What is the electron affinity of Pb? It is 0.36 eV. The electron affinity of the Re atom is 0.060 eV. Tables give the electron affinity of K as 0.50 eV. In the gas phase, Ti has an electron affinity of 0.076 eV as a free atom.